DFT results

At the r²SCAN, harmonic level, Li2BeSiO4 (I-4) shows an upper-to-lower edge frequency ratio of the lowest phonon band gap (r2SCAN, 1 if no gap) of 1.08, a DFT-r2SCAN zero point energy of 98.1 meV atom⁻¹ and a vibrational entropy S_vib at 298 K (r2SCAN) of 86.4 J/(mol K).
At the PBEsol, quasi-harmonic to first order, at constant pressure, with the electrons' part, if any level, Al4CS4 (No. 82) shows an isobaric heat capacity C_p at 300 K (PBEsol) of 179.1 J/(mol K).
According to DFT (LDA), zincblende lithium iodide (LiI) has a relative permittivity ε_r (electronic contribution, averaged over directions) of 3.417, a mean linear expansion coefficient α at 300 K of 17.29 ppm/K, an average Grüneisen parameter at 300 K of 0.771, a C_p(300 K) of 46.22 J/(mol K), a third-law entropy at 298.15 K of 80.16 J/(mol K) and a n_∞ (orientational average) of 1.848. Experimentally, LiI (Fm-3m) has a linear thermal expansion coefficient of 59.3 10⁻⁶/K (298 K), a heat capacity of 51 J/(mol K) (298 K) and a standard entropy of 86.78 J/(mol K) (298.15 K). Experimentally, LiI (NaCl type, Fm-3m) has a refractive index of 1.955 (at 589 nm, 291 K). Experimentally, LiI (phase not stated) has an electronic permittivity of 3.8 (from n squared). Experimentally, LiI (rock salt, Fm-3m) has a Grüneisen parameter of 2.26 (single crystal, 295 K, thermodynamic).
According to r²SCAN, harmonic, Ir2ZnAl (No. 225) (element: Zn) has an upper-to-lower edge frequency ratio of the lowest phonon band gap (r2SCAN, 1 if no gap) of 1.27, a DFT-r2SCAN zero point energy of 36.3 meV atom⁻¹, a vibrational entropy S_vib at 298 K (r2SCAN) of 121.2 J/(mol K), a zinc phonon band centre ω_av (r2SCAN) of 207 1/cm, a r²SCAN average force constant of zinc of 174 N/m and a r2SCAN rms vibrational amplitude of Zn per Cartesian direction at 0 K of 0.0372 Å.
At the PET-OMAD-S (machine-learned potential) level, RuRhNiAl3 (P4mm) shows a wavenumber of the lowest-lying optical phonon at the Brillouin zone centre (negative if imaginary) of 119.9 1/cm, a mean linear expansion coefficient α at 300 K of 9.593 ppm/K, an average Grüneisen parameter at 300 K of 1.810, a C_p(300 K) of 135.00 J/(mol K) and a third-law entropy at 298.15 K of 148.80 J/(mol K).
According to PET-OMAD-S (machine-learned potential), silicon disulfide (SiS2) (No. 154) has a wavenumber of the lowest-lying optical phonon at the Brillouin zone centre (negative if imaginary) of 63.92 1/cm, a mean linear expansion coefficient α at 300 K of 22.30 ppm/K, a basal-plane linear expansion coefficient α_⊥ at 300 K of 38.93 ppm/K, a linear thermal expansion coefficient parallel to the c axis at 300 K of -10.97 ppm/K, an average Grüneisen parameter at 300 K of 1.395 and a C_p(300 K) of 63.81 J/(mol K). In experiments on SiS2 (Ibam), the heat capacity is 77.5 J/(mol K) (298 K).
At the PET-MAD, harmonic (on a structure that the potential relaxed and DFT didn't) level, vanadium(V) oxide (V2O5) (No. 9) shows an upper-to-lower edge frequency ratio of the lowest phonon band gap (machine-learning potential, 1 if no gap) of 1.26, a zero-point energy from a machine-learned potential of 73.1 meV atom⁻¹, a vibrational entropy at 298 K from a machine-learning potential of 140.7 J/(mol K) and a MLIP harmonic C_V(298 K) of 128.1 J/(mol K). In experiments on V2O5 (Pmmn), the standard entropy is 130.6 J/(mol K) (298 K) and the heat capacity is 127.6 J/(mol K) (powder, 298 K, drop calorimetry).
At the PBEsol, harmonic level, Ho2RuGa (No. 123) shows a vibrational contribution to the entropy at T = 298 K from DFT-PBEsol of 166.8 J/(mol K), a PBEsol-calculated frequency of the lowest-lying cell-doubling phonon (negative for an unstable mode) of 42 1/cm, a highest Γ-point phonon frequency without LO-TO splitting (PBEsol) of 159 1/cm, an average phonon frequency (PBEsol) of 115 1/cm, a harmonic ZPVE at the GGA-PBEsol level of 21.3 meV atom⁻¹ and an ω_upper/ω_lower for the first phonon band gap (PBEsol, 1 if none) of 1.
At the PET-OMAD-S (machine-learned potential) level, monoclinic ZrO2 (P21/c) (at 6 GPa) shows a wavenumber of the lowest-lying optical phonon at the Brillouin zone centre (negative if imaginary) of 177.3 1/cm, a mean linear expansion coefficient α at 300 K of 5.933 ppm/K, an average Grüneisen parameter at 300 K of 0.903, a C_p(300 K) of 56.04 J/(mol K) and a third-law entropy at 298.15 K of 48.57 J/(mol K). In the lab, ZrO2 (P21/c) at ambient pressure shows a heat capacity of 56.19 J/(mol K) (298.15 K, evaluated compilation). In the lab, ZrO2 (monoclinic, P21/c) at ambient pressure shows a linear thermal expansion coefficient of 8 10⁻⁶/K (298 to 1353 K) and a standard entropy of 50.32 J/(mol K) (298 K).
According to PET-OMAD-S (machine-learned potential), SrCd2Sb2 (No. 164) has a wavenumber of the lowest-lying optical phonon at the Brillouin zone centre (negative if imaginary) of 42.46 1/cm, a mean linear expansion coefficient α at 300 K of 17.13 ppm/K, an average Grüneisen parameter at 300 K of 1.517, a C_p(300 K) of 125.05 J/(mol K) and a third-law entropy at 298.15 K of 242.35 J/(mol K).
At the PBEsol, harmonic, at constant volume level, Pb2AlTaO6 (Fm-3m) shows a harmonic lattice specific heat at 298 K computed with the PBEsol functional of 201 J/(mol K).
At the a learned potential, harmonic, on a structure that the potential relaxed and DFT didn't level, Re3SnAs6 (No. 42) (element: Sn) shows an upper-to-lower edge frequency ratio of the lowest phonon band gap (machine-learning potential, 1 if no gap) of 1, a zero-point energy from a machine-learned potential of 35.4 meV atom⁻¹, a vibrational entropy at 298 K from a machine-learning potential of 294 J/(mol K), a centroid of the Sn partial VDOS from a machine-learned force field (MLFF) of 159 1/cm and a single-axis rms vibrational amplitude of tin at 298 K with a machine learning interatomic potential of 0.062 Å.
At the PBEsol, harmonic, at constant volume level, Zr3Ta5V16 (No. 215) shows a harmonic lattice specific heat at 298 K computed with the PBEsol functional of 559 J/(mol K).
At the r²SCAN, harmonic level, CuBeSi (No. 216) shows an upper-to-lower edge frequency ratio of the lowest phonon band gap (r2SCAN, 1 if no gap) of 1.25, a DFT-r2SCAN zero point energy of 51.8 meV atom⁻¹ and a vibrational entropy S_vib at 298 K (r2SCAN) of 66.6 J/(mol K).
According to DFT-PBEsol, ordered CdTe0.25S0.75 (No. 215) has a mean linear expansion coefficient α at 300 K of 4.346 ppm/K, an average Grüneisen parameter at 300 K of 0.498, a C_p(300 K) of 47.14 J/(mol K) and a third-law entropy at 298.15 K of 78.70 J/(mol K).
According to r²SCAN+U, harmonic, at constant volume, rutile CrO2 (P42/mnm) has a r2SCAN+U harmonic constant-volume heat capacity at 298 K of 53.1 J/(mol K).
According to a learned potential, harmonic, on a structure that the potential relaxed and DFT didn't, Nd2ZnGa (No. 225) has an upper-to-lower edge frequency ratio of the lowest phonon band gap (machine-learning potential, 1 if no gap) of 1, a zero-point energy from a machine-learned potential of 19.1 meV atom⁻¹ and a vibrational entropy at 298 K from a machine-learning potential of 178.8 J/(mol K).
At the DFT-PBEsol level, rock-salt SrS (Fm-3m) shows a mean linear expansion coefficient α at 300 K of 13.35 ppm/K, an average Grüneisen parameter at 300 K of 1.452, a C_p(300 K) of 48.08 J/(mol K) and a third-law entropy at 298.15 K of 67.74 J/(mol K). Measurements on SrS (Fm-3m) find a linear thermal expansion coefficient of 14 10⁻⁶/K (rock salt, 298 K), a heat capacity of 48.7 J/(mol K) (298 K) and a standard entropy of 71.1 J/(mol K) (298 K).
According to PET-OMat, by thermodynamic integration, LuVB4 (No. 65) has a melting temperature from a universal interatomic potential of 2586 K, a ΔH_fus (uMLIP) of 321.0 kJ/mol and a volume change on fusion calculated with a universal interatomic potential of 15.4 %.
At the DFT-PBEsol level, ordered Hf0.5Ti0.5NiSn (No. 115) shows a mean linear expansion coefficient α at 300 K of 8.256 ppm/K, an average Grüneisen parameter at 300 K of 1.565, a C_p(300 K) of 70.77 J/(mol K) and a third-law entropy at 298.15 K of 93.06 J/(mol K).
According to PBEsol, harmonic, half-Heusler ScRhTe (element: Te) has an ω_upper/ω_lower for the first phonon band gap (PBEsol, 1 if none) of 1.18, a harmonic ZPVE at the GGA-PBEsol level of 31.4 meV atom⁻¹, a vibrational contribution to the entropy at T = 298 K from DFT-PBEsol of 97.5 J/(mol K), a harmonic lattice specific heat at 298 K computed with the PBEsol functional of 70.5 J/(mol K), a normalized first moment of the Te partial phonon DOS (PBEsol) of 141 1/cm and a Te RMS thermal displacement per Cartesian direction at 298 K from PBEsol of 0.069 Å.
At the PBEsol, harmonic, at constant volume level, cadmium cyanamide (CdCN2) (No. 166) shows a harmonic lattice specific heat at 298 K computed with the PBEsol functional of 70.0 J/(mol K).
According to PET-OMAD-S (machine-learned potential), chalcopyrite copper aluminium diselenide (CuAlSe2) (No. 122) has a mean linear expansion coefficient α at 300 K of 6.813 ppm/K, an average Grüneisen parameter at 300 K of 0.799, a C_p(300 K) of 92.48 J/(mol K) and a third-law entropy at 298.15 K of 136.96 J/(mol K).
According to PET-OMat, harmonic (on a structure that the potential relaxed and DFT didn't), tantalum monohydride (TaH) (No. 66) (element: H) has an upper-to-lower edge frequency ratio of the lowest phonon band gap (machine-learning potential, 1 if no gap) of 5.08, a zero-point energy from a machine-learned potential of 133.5 meV atom⁻¹, a vibrational entropy at 298 K from a machine-learning potential of 40.2 J/(mol K), a MLIP harmonic C_V(298 K) of 26.0 J/(mol K), a centroid of the H partial VDOS from a machine-learned force field (MLFF) of 1308 1/cm and a single-axis rms vibrational amplitude of hydrogen at 298 K with a machine learning interatomic potential of 0.128 Å.
At the r²SCAN, harmonic, at constant volume level, LiPtH2 (No. 123) shows a harmonic heat capacity C_V at 298 K (r2SCAN) of 64.0 J/(mol K).
At the a learned potential, harmonic, on a structure that the potential relaxed and DFT didn't level, ZrPd2P2 (P-3m1) shows an upper-to-lower edge frequency ratio of the lowest phonon band gap (machine-learning potential, 1 if no gap) of 1.36, a zero-point energy from a machine-learned potential of 37.3 meV atom⁻¹ and a vibrational entropy at 298 K from a machine-learning potential of 152.5 J/(mol K).
According to r²SCAN, harmonic, KCdP (P63/mmc) (element: K) has an upper-to-lower edge frequency ratio of the lowest phonon band gap (r2SCAN, 1 if no gap) of 1.56, a DFT-r2SCAN zero point energy of 26.5 meV atom⁻¹, a vibrational entropy S_vib at 298 K (r2SCAN) of 118.2 J/(mol K), a potassium phonon band centre ω_av (r2SCAN) of 108 1/cm, a r²SCAN average force constant of potassium of 28 N/m and a r2SCAN rms vibrational amplitude of K per Cartesian direction at 0 K of 0.0655 Å.
At the r²SCAN+rVV10, quasi-harmonic to first order, at constant pressure level, NaCl-type tin arsenide (SnAs) shows a C_p(300 K) from r2SCAN of 50.8 J/(mol K).
According to PBEsol+DMFT at 600 K with a fixed double counting, Ti3AsH (Cmcm) has a proportion of states on the magnetic ions at the poorer edge of the DMFT band gap, defined as 0 if the gap is absent or set by a broad band of 0.0 % and an electronic heat capacity coefficient by DMFT of 8.5 mJ/(mol K²).
At the DFT-PBEsol level, half-Heusler TiNiSb shows a wavenumber of the lowest-lying optical phonon at the Brillouin zone centre (negative if imaginary) of 214.0 1/cm, a mean linear expansion coefficient α at 300 K of 9.703 ppm/K, an average Grüneisen parameter at 300 K of 1.715, a C_p(300 K) of 73.47 J/(mol K) and a third-law entropy at 298.15 K of 97.44 J/(mol K).
According to PET-OMAD-S (machine-learned potential), CdHgS2 (P-4m2) has a mean linear expansion coefficient α at 300 K of 3.488 ppm/K, an average Grüneisen parameter at 300 K of 0.401, a C_p(300 K) of 93.48 J/(mol K) and a third-law entropy at 298.15 K of 161.28 J/(mol K).
According to PBEsol, quasi-harmonic to first order, at constant pressure, with the electrons' part, if any, Y3Rh2B14 (No. 10) has an isobaric heat capacity C_p at 300 K (PBEsol) of 306 J/(mol K).